First-principles data

In experiments on GdCl3 (P63/m), the Curie-Weiss temperature is 2.6 K. r²SCAN+rVV10 predicts that GdCl3 (No. 63) has a Curie–Weiss θ of 0.92 K.

MS-PBEl predicts that CdGaSbSe (R3m) (remark: doubtful: the gap is so narrow that the bands may be inverted) has a direction-averaged hole mass m_h (harmonic mean) of 0.053 mₑ.

As measured, ZnWO4 (P2/c) has a volume of 11.07 Å³/atom (293 K, diffraction). r²SCANh predicts that ZnWO4 (P2/c) has an average volume per atom of 11 Å^3/atom.

r²SCAN+U ΔSCF, scaled to measurement predicts that Ba2SrH4Cl2 (No. 139) has an estimated position of the lowest-energy 4f–5d absorption of trivalent cerium of 2.16 eV.